When lanthanum nickel silicide (LaNi10Si2) (Immm) is calculated with r²SCAN, the La 5d PDOS at EF (states/eV/La atom) is 0.17, the La 4f PDOS at EF (states/eV/La atom) is 0.043, the Ni 3d PDOS at EF (states/eV/Ni atom) is 0.81 and the Si 3p PDOS at EF (states/eV/Si atom) is 0.26.
When olivine manganese orthogermanate is calculated with r2SCAN+U, the occupation n_3d per Mn atom is 5.2, the Mn 3d-band center vs. VBM (occupied states) is -2.39 eV, the occupation n_4s per Ge atom is 0.5, the Ge 4s-band center vs. VBM (occupied states) is -8.26 eV, the occupation n_4p per Ge atom is 1.0 and the Ge 4p-band center vs. VBM (occupied states) is -5.48 eV.
When InGeTe2 (R-3m) (-0.5% [1-100] uniaxial strain) is calculated with r²SCAN (remark: without LO-TO splitting), the highest phonon wavenumber at q = 0 (without LO–TO splitting) is 146 1/cm.
We ran r2SCAN+rVV10 on I41/amd ZrSiO4(100) on I-42m Cu2CdSnTe4(101) and found that its work of separation (WoS) is 0.49 J m-2, its minimum distance across the interface d_min is 2.23 angstrom and its interface dipole potential is -0.16 eV.
We ran r2SCAN with HSE06 band edges on S on the As site in magnesium arsenide (MgAs2) (I4122) (in the growth limit that most favours this defect) and found that its formation energy at the VBM for charge state +1 is 1.12 eV, its formation energy at the VBM for charge state 0 is 2.29 eV and its formation energy at the VBM for charge state -1 is 3.56 eV.
When intermetallic Sc6Co5Ru (Immm) is calculated with r²SCAN, the shear modulus is 68 GPa and the Young's modulus of elasticity is 167 GPa.
We ran r2SCAN shifted to the HSE06 gap on Na8P2S (C2/m) and found that its RI (long-wavelength limit) is 2.39, its ion-clamped dielectric constant is 5.73, its n at 589 nm is 2.69, its optical birefringence (λ → ∞) is 0.106, its refractive-index anisotropy at 589 nm is 0.312 and its direct optical absorption onset E_onset at 1 μm⁻¹ is 1.41 eV.
We ran HSE06 on Mg7Zn3Ni5O15 (Imm2) and found that its calculated direct gap Eg^dir is 4.17 eV, its theoretical density is 5.36 g cm⁻³ and its E_hull (compound itself excluded from the hull) is 26 meV/atom.
We ran r²SCAN on barium iridium gold carbide (Ba2IrAuC) (P4/mmm) and found that its shortest Ir–C bond length is 1.93 angstrom, its shortest Ba–C bond length is 2.92 angstrom and its shortest Ba–Au bond length is 3.50 angstrom.
We ran r2SCAN+U on RbCe2Br7 (Cmmm) and found that its electric field gradient (EFG) Vzz at rubidium nuclei is -1.34 ×10²¹ V/m², its η of the EFG at Rb is 0.73, its absolute value of the nuclear quadrupole coupling constant of rubidium is 4.32 MHz and its highest-frequency Rb NQR line is 2.34 MHz.
We ran r²SCAN on indium niobate (Pnc2) and found that its shear modulus is 64.8 GPa, its Young's modulus of elasticity is 172 GPa, its Poisson ratio is 0.33, its theoretical density is 6.19 g cm⁻³, its bulk modulus (K) is 163 GPa and its universal anisotropy index (5G_V/GR + KV/KR − 6) is 0.35. Experimentally, InNbO4 (P2/c) has a bulk modulus of 179 GPa (powder, synchrotron X-ray diffraction under pressure).
We ran r²SCAN on CaCu2O4 (I41/a) (at 600 K) and found that its cubic anharmonic force as a percentage of the harmonic force at classical thermal displacements is 22, its 4ph percentage of the scattering rate of heat-carrying modes is 7 and its percentage of lattice thermal conductivity from wave-like tunnelling is 6.
We ran r²SCAN on lithium silver sulfide (Li5AgS3) (C2/c) and found that its effective mass mn* for electrons 8° away from the c axis is 0.31 m_0 and its electron mass transverse to that direction is 0.40 m_0.
We ran r2SCAN with HSE06 band edges on Mn on the Cu site in sodium copper titanium sulfide (NaCuTiS3) (Pnma) (remark: further charges may be stable) and found that its unpaired electron number in the q = +1 state is 5 and its unpaired electron number in the q = 0 state is 4.
We ran BEEF-vdW on sodium tin hydride (NaSnH) (P21/m) (remark: without LO-TO splitting) and found that its highest phonon wavenumber at q = 0 (without LO–TO splitting) is 1341 1/cm.
When the P-Ti pair (P_Si–Ti_Si) in β-silicon nitride is calculated with HSE06 (remark: shallow levels aren't counted), the maximum stable defect charge q is 1 e.